Simulation summary

Calculations on CdNbPt₂ [P4/mmm] with DFT-LDA yield a formation energy from the elements of -0.58 eV atom⁻¹.
Calculations on Ni₃Ga₄ [Ia3̄d] with r2SCAN meta-GGA yield a formation energy from the elements of -0.41 eV atom⁻¹.
Calculations on HfTiCo₂W₂ [Imm2] with optB86b-vdW (remark: doubtful: it includes the strain energy of another functional's geometry) yield a formation energy from the elements of -0.13 eV atom⁻¹.
Calculations on Zr7Pt3 [P63mc] with r2SCAN meta-GGA yield a formation energy from the elements of -0.74 eV atom⁻¹.
Calculations on IrPtSi [F4̄3m] with RPA@r2SCAN yield a formation energy from the elements of -0.62 eV atom⁻¹.
Calculations on LaY2SnC [P4/mmm] with r2SCAN meta-GGA yield a formation energy from the elements of -0.68 eV atom⁻¹.
With r2SCAN meta-GGA, we obtain for Bi2I4O13 [P212121] a formation energy from the elements of -0.61 eV atom⁻¹.
Calculations on HgSe [Cmcm] with r2SCAN+D4 yield a formation energy from the elements of -0.21 eV atom⁻¹. When HgSe (cubic, F-43m) is measured, the formation enthalpy is -59 kJ/mol.
With r2SCAN meta-GGA, we obtain for FeCr₂S₄ [C2/m] a formation energy from the elements of -0.90 eV atom⁻¹. Experiment gives FeCr2S4 (Fd-3m) a formation enthalpy of -488.4 kJ/mol (powder, 298.15 K, solid-state galvanic cell EMF).
With r2SCAN meta-GGA, we obtain for LaIrAsO [P4/nmm] a formation energy from the elements of -2.05 eV atom⁻¹.
Calculations on PtCuAl₂ [Fm3̄m] with DFT-LDA yield a formation energy from the elements of -0.66 eV atom⁻¹.
Calculations on wolframite-type MnMoO₄ with r2SCAN+D3 (remark: D3 may have made this false) yield a formation energy from the elements of -2.19 eV atom⁻¹. Experiment gives MnMoO4 (C2/m) a formation enthalpy of -1192 kJ/mol (298 K).
Calculations on monoclinic NaNiO₂ with r2SCAN+U yield a formation energy from the elements of -1.36 eV atom⁻¹.
With HSE06 hybrid DFT, we obtain for La₂Au₃Si [Pmm2] a formation energy from the elements of -0.85 eV atom⁻¹.
With r2SCAN meta-GGA, we obtain for In₅NP₃As [Imm2] a formation energy from the elements of -0.23 eV atom⁻¹.
Calculations on KMn(HCO2)3 [C2/c] with r2SCAN+U yield a formation energy from the elements of -1.33 eV atom⁻¹.
Calculations on KSi₃As₃ [Pbam] with r2SCAN meta-GGA yield a formation energy from the elements of -0.34 eV atom⁻¹.
With r2SCAN+D3(BJ), we obtain for BaSnO₂ [Pmmn] a formation energy from the elements of -2.16 eV atom⁻¹.
With r2SCAN meta-GGA, we obtain for NaGaF₄ [Pbcn] a formation energy from the elements of -2.98 eV atom⁻¹.
With DFT (PBEsol), we obtain for BaYBi [I4/mmm] a formation energy from the elements of -0.75 eV atom⁻¹.
With r2SCAN meta-GGA, we obtain for Ti₄SnC₂As [P6̄m2] a formation energy from the elements of -0.91 eV atom⁻¹.
With r2SCAN+U+rVV10, we obtain for Cs3Cr2I9 [P63/mmc] a formation energy from the elements of -1.12 eV atom⁻¹.
Calculations on elpasolite Cs₂KAlF₆ with DFT-LDA yield a formation energy from the elements of -3.43 eV atom⁻¹.
With DFT (PBEsol), we obtain for CaY₃ [P6̄m2] a formation energy from the elements of 0.05 eV atom⁻¹.
Calculations on Zr₃Al₃Si₂ [P6̄2m] with r2SCAN meta-GGA yield a formation energy from the elements of -0.68 eV atom⁻¹.
Calculations on Sr₂NiO₃Cl [P4/nmm] with DFT-LDA (remark: doubtful: it includes the strain energy of another functional's geometry) yield a formation energy from the elements of -2.47 eV atom⁻¹.
With r2SCAN+rVV10, we obtain for CrMoO₅ [P1̄] a formation energy from the elements of -2.06 eV atom⁻¹.
Calculations on Ta₂Ru₃In [P4/mmm] with HSE06 hybrid DFT yield a formation energy from the elements of -0.52 eV atom⁻¹.
With r2SCAN meta-GGA, we obtain for TiAs2 [C2/m] a formation energy from the elements of -0.65 eV atom⁻¹.
Calculations on InGa₂AlAs₄ [Cm] with r2SCAN+rVV10 (remark: doubtful: it includes the strain energy of another functional's geometry) yield a formation energy from the elements of -0.44 eV atom⁻¹.
Calculations on Ti₃Ni₄Sb₄ [I4̄2m] with r2SCAN meta-GGA yield a formation energy from the elements of -0.63 eV atom⁻¹.
With r2SCAN meta-GGA, we obtain for Zr₂Rh₅Si [Pbam] a formation energy from the elements of -0.97 eV atom⁻¹.